Simulation summary

formula, symmetry, theory, V(300 K) from an ML potential including phonons [Å^3/atom], lab value
LaScO3, Pnma, "a learned potential, at 300 K with vibrations, on a structure that the potential relaxed and DFT didn't", 13.31, volume 13.31 Å³/atom (diffraction)